Computed values

Q: What does MACE-MPA-0+D3(BJ) (machine-learned potential) give for a nanosheet of In₂TeSe (space group R3m, #160) (2 monolayers)?
A: The cleavage energy is 0.31 J/m².

Q: What does DFT-PBE give for CaNb4 (space group P4/nmm) (no spin)?
A: The volume is 21.6 Å³ per atom.

Q: What does DFT-r2SCAN give for scheelite-type scandium vanadate?
A: The static dielectric constant is 21.8.

Task: estimate the DFT-r2SCAN result for CaIrGe (space group Pnma, #62).
Answer: volume 18.8 Å³ per atom

Q: What does DFT-r2SCAN give for Pd₃Hg₂ (space group I4/mmm, #139)?
A: The phonon-limited resistivity at 300 K is 3.4 μΩ cm.

Task: estimate the DFT-r2SCAN result for NaPrMn2O6 (space group I4/mmm).
Answer: formation energy -2.44 eV per atom

Q: What does r2SCAN+rVV10, from the optical spectrum give for ThGa₂ (space group I4₁/amd, #141)?
A: The plasma energy of the free electrons is 2.02 eV.

Task: estimate the DFT-PBEsol result for calcite CaCO3 (space group R-3c) (+1.6% biaxial strain in the (0001) plane).
Answer: lowest optical phonon at the zone centre (negative if imaginary) 102.6 cm⁻¹, mean lattice thermal conductivity at 300 K 3.463 W/(m K), lattice thermal conductivity across the c axis at 300 K 3.497 W/(m K), lattice thermal conductivity along the c axis at 300 K 3.396 W/(m K) and mean lattice thermal conductivity at 300 K with a single isotope of each element 3.476 W/(m K)
In the lab, unstrained CaCO3 (R-3c) shows a thermal conductivity of 0.046 W/(cm K), or 4.6 W/(m K) (single crystal, in the basal plane, at 273 or 293 K). In the lab, unstrained CaCO3 (calcite, R-3c) shows a thermal conductivity of 4.5 W/(m K) (298 K, orientation average from single-crystal values) and a thermal conductivity of 5.4 W/(m K) (single crystal, along c, 273 K).

Task: estimate the revPBE result for TiRh (space group R3̄m, #166).
Answer: volume 15.7 Å³ per atom
In the lab, TiRh (P4/mmm) shows a volume of 14.95 Å³/atom (diffraction).

Task: estimate the r2SCAN+rVV10 result for Sr₅Au₄Te₃ (space group P3̄m1, #164).
Answer: volume 31.1 Å³ per atom

Task: estimate the r2SCAN+D4 result for dichlorine monoxide (space group I4₁/amd, #141).
Answer: density 2.21 g/cm³

Task: estimate the EAM (force field) result for CoCuAl₃ (space group P3m1, #156).
Answer: elastic constant C44 21.25 GPa, Poisson's ratio (Hill average) 0.416, longitudinal speed of sound in a polycrystal 5.079 km/s, transverse speed of sound in a polycrystal 1.923 km/s and elastic Debye temperature 259.1 K